| Compound | Space group | Case | Theory | Result | observed |
|---|---|---|---|---|---|
| Ba3Sb2P | P-62m | temperature: 600, carriers: electrons, doping: 19 | r2SCAN's bands with HSE06's correction to the gap (with spin-orbit coupling) | theoretical band gap with spin-orbit coupling 0.69 eV | - |
| TiPtSi | Pnma | - | DFT (r2SCAN) | theoretical band gap with spin-orbit coupling 0.00 eV | - |
| AgTeSe | I4mm | - | hybrid DFT (HSE06) | theoretical band gap with spin-orbit coupling 0.00 eV | - |
| PtSi2 | Cmce | - | DFT (r2SCAN) | theoretical band gap with spin-orbit coupling 0.00 eV | - |
| Cu0.75Ag0.25GaTe2 | I-42d | configurationally random alloy | hybrid DFT (HSE06) | theoretical band gap with spin-orbit coupling 1.14 eV; theoretical gap bowing 0.21 eV | - |
| K4TlNp3O12 | Im-3m | - | DFT (r2SCAN) | theoretical band gap with spin-orbit coupling 0.00 eV | - |
| Ta6CrAl | Pm-3 | - | DFT (r2SCAN) | theoretical band gap with spin-orbit coupling 0.00 eV | - |
| BaY2Pt9 | R-3m | - | DFT (r2SCAN) | theoretical band gap with spin-orbit coupling 0.00 eV | - |
| Hf2Ni9Ga | P4/mmm | - | DFT (r2SCAN) | theoretical band gap with spin-orbit coupling 0.00 eV | - |
| Ca3Pd7Bi4 | C2/m | - | DFT (r2SCAN) | theoretical band gap with spin-orbit coupling 0.00 eV | - |
| AgNiNpO6 | P-31c | - | r2SCAN+U | theoretical band gap with spin-orbit coupling 0.00 eV | - |
| Ca3RhSn3 | C2/m | - | DFT (r2SCAN) | theoretical band gap with spin-orbit coupling 0.00 eV | - |
| BaAgTe2S4 | I-42m | - | r2SCAN+rVV10 | theoretical band gap with spin-orbit coupling 0.00 eV | - |
| In7AlP8 | F-43m | - | hybrid DFT (HSE06) | theoretical band gap with spin-orbit coupling 1.67 eV | - |
| Cu2Cd0.1Zn0.9GeTe4 | I-42m | configurationally random alloy | hybrid DFT (HSE06) | theoretical band gap with spin-orbit coupling 0.25 eV; theoretical least direct gap 0.55 eV; theoretical gap bowing 0.06 eV | - |
| Zr2V6Sb9 | P4/nmm | - | DFT (r2SCAN) | theoretical band gap with spin-orbit coupling 0.00 eV | - |
| Ni5PtZn2 | Cmmm | - | DFT (r2SCAN) | theoretical band gap with spin-orbit coupling 0.00 eV | - |
| Co7Pt6 | R-3m | - | DFT (r2SCAN) | theoretical band gap with spin-orbit coupling 0.00 eV | - |
| Au2InBi | Pm | - | hybrid DFT (HSE06) | theoretical band gap with spin-orbit coupling 0.00 eV | - |
| Sr2NiPd3Sb4 | P-4m2 | - | DFT (r2SCAN) | theoretical band gap with spin-orbit coupling 0.00 eV | - |
| Cu5Au4Zn2 | P2/m | - | DFT (r2SCAN) | theoretical band gap with spin-orbit coupling 0.00 eV | - |
| Ca2ScZrSb4 | P2/m | - | r2SCAN+rVV10 | theoretical band gap with spin-orbit coupling 0.00 eV | - |
| SnNbSe2 | P63/mmc | - | hybrid DFT (HSE06) | theoretical band gap with spin-orbit coupling 0.00 eV | - |
| Sn12PoS23 | P1 | - | HSE06+D3 | theoretical band gap with spin-orbit coupling 0.69 eV; density 4.54 g/cm³; energy above competing phases 119 meV/atom | - |
| HfMnGa2 | Pnma | - | DFT (r2SCAN) | theoretical band gap with spin-orbit coupling 0.00 eV | - |
| CaHfBi2 | R3m | - | hybrid DFT (HSE06) | theoretical band gap with spin-orbit coupling 0.00 eV | - |
| shandite-type Ni3Sn2S2 | - | - | hybrid DFT (HSE06) | theoretical band gap with spin-orbit coupling 0.00 eV | band gap 0 eV (metallic, no gap) |
| Sc6Mn2Bi | Immm | - | DFT (r2SCAN) | theoretical band gap with spin-orbit coupling 0.00 eV | - |
| La2OsPtP2O2 | P-4m2 | - | DFT (r2SCAN) | theoretical band gap with spin-orbit coupling 0.00 eV | - |
| Y4SiSb2 | I-42d | - | r2SCAN+rVV10 | theoretical band gap with spin-orbit coupling 0.00 eV | - |
| La4Pt3Cu | Pmm2 | - | DFT (r2SCAN) | theoretical band gap with spin-orbit coupling 0.00 eV | - |
| rock-salt SnTe | Fm-3m | - | r2SCAN+rVV10 | theoretical band gap with spin-orbit coupling 0.16 eV | band gap 0.18 eV (NaCl type, 300 K) |